r2SCAN+rVV10 gives GdBiS3 (gadolinium bismuth sulfide) in No. 62 a formation energy from the elements of -1.4 eV atom⁻¹.
r2SCAN+rVV10 predicts that NaAg3TiSe4 in P-43m has a cell volume per atom of 26 Å^3/atom.
r2SCAN+rVV10 predicts that non-crystalline 76Ta2O5·24Bi2O3 (remark: a learned potential made the glass) has a glass-limit thermal conductivity at 300 K from Cahill's formula of 0.65 W/m·K, a Cahill–Pohl κ_min in the high-temperature limit of 0.69 W/m·K, a longitudinal elastic wave speed of 3.49 km s⁻¹ and a transverse sound velocity of 1.96 km s⁻¹.
DFT (r2SCAN) gives a (11-1) slab of Sc8OsPt2 intermetallic in No. 12 a WF of 2.9 eV.
DFT (r2SCAN) predicts that RuPd4Zn5 intermetallic in No. 47 has a cell volume per atom of 14 Å^3/atom.
DFT (r2SCAN) predicts that Ca1 F6 Te1 in No. 12 has an ε(0) of 7.
hybrid DFT (HSE06) gives LiAgSr2As2 in P-4m2 a calculated bandgap of 0.8 eV.
r2SCAN+rVV10 predicts that P63/mmc Co(0001) on I4/mmm TiGa3(101) has a work per unit area to separate the interface into two free surfaces of 3.43 J/m^2, a minimum distance across the interface d_min of 2.29 Å and a work function difference (Co minus TiGa3) of 0.556 eV.
r2SCAN+U gives Cr1 Li1 O14 P4 V1 in No. 1 a cell volume per atom of 12 Å^3/atom.
r2SCAN+rVV10 predicts that Pd2SnO6 (palladium tin oxide) in No. 12 has an average phonon frequency of the Pd atoms of 267 1/cm, an average phonon frequency of the Sn atoms of 194 1/cm and an average phonon frequency of the O atoms of 491 1/cm.
r2SCAN+U predicts that Na3NiCo3O8 in R-3m has a K/μ of 1.56, a longitudinal elastic wave velocity (vl) of 7.22 km s⁻¹, a speed of sound (transverse waves) of 4.24 km s⁻¹, a mean sound velocity vm of 4.70 km s⁻¹, a Debye characteristic temperature of 654 K and a minimum lattice contribution to the thermal conductivity of 1.9 W/m·K.
PBEsol+D3(BJ) gives Bi1 Lu2 N1 in No. 129 (at 8 GPa) a calculated bandgap of 0.0 eV.
r2SCAN and r2SCAN+rVV10 predicts that O3 Sb1 Tl1 in No. 163 has a frequency of the highest polar LO mode of 663 1/cm.
rSCAN predicts that C10H8N2 in No. 14 has a calculated bandgap of 3.4 eV.
r2SCAN+rVV10 predicts that S2 Sb1 Se1 Sn4 in No. 10 has a lightness in the CIE L*a*b* color space of 84, an a* of 1, a b* (CIELAB color) of 2 and a CIE 1976 a,b chroma of 2.
DFT (r2SCAN) predicts that Ti2Nb3Mo2 intermetallic in No. 12 has a hyperbolic window width of 0.00 eV and an average interband ε₂ between 800 and 2500 nm of 61.
DFT (r2SCAN) predicts that Ca3PdZn in P21/m has an average QTAIM atomic volume of Ca of 17.4 Å^3, an average QTAIM atomic volume of Pd of 50.5 Å^3 and an average QTAIM atomic volume of Zn of 34.0 Å^3.
PET-MAD-S 1.6 (machine-learned potential) gives La2GaAl2Ge (lanthanum gallium aluminum germanide) in No. 187 an elastic constant C44 of 43.33 GPa, a ν_VRH of 0.251, a polycrystalline longitudinal sound velocity of 4.588 km s⁻¹, a transverse elastic wave velocity in the polycrystal of 2.646 km s⁻¹ and an elastic-constant Debye temperature TD of 303.1 K.
PBE+D3 gives YbTe in Fm-3m (remark: without LO-TO splitting) a highest-frequency Γ mode without LO–TO splitting of 126 1/cm. In experiments on YbTe (Fm-3m), the zone-centre TO phonon is 98 cm⁻¹ (IR).
DFT (r2SCAN) gives TiNbGe (titanium niobium germanide) in No. 129 a shear modulus μ of 72.6 GPa, an elastic modulus (E) of 190 GPa, a Poisson's ratio (μ) of 0.31, a mass density of 7.21 g/cm^3, a modulus of hydrostatic compression of 162 GPa and an A^U of 1.3.
hybrid DFT (HSE06) predicts that the (11-20) surface of Pb2SeTe in R3m (4.3 Å film) has a calculated smallest direct gap of 1.724 eV. Measurements on bulk PbSe0.5Te0.5 (alloy, Fm-3m) find a band gap of 0.3 eV (300 K, optical gap).
hybrid DFT (HSE06) gives mercury selenide (HgSe) in No. 154 (ε_[1-100] = +0.8%, uniaxial) (remark: doubtful: two programs disagree under PBEsol) a harmonic average of the effective mass of holes over crystal directions of 4.502 mₑ. Measurements on unstrained HgSe (zinc blende, F-43m) find a hole mass of 0.78 m_e (single value).
DFT (PBEsol) gives Ag2 Ba1 Mg1 O8 V2 in No. 147 a CBM effective mass of 0.86 mₑ.
r2SCAN with HSE06's shift gives non-crystalline 49.7SnO2·32ZnO·14.8Al2O3·3.6Ga2O3 (remark: a learned potential made the glass) an index of refraction at 633 nm of 1.944.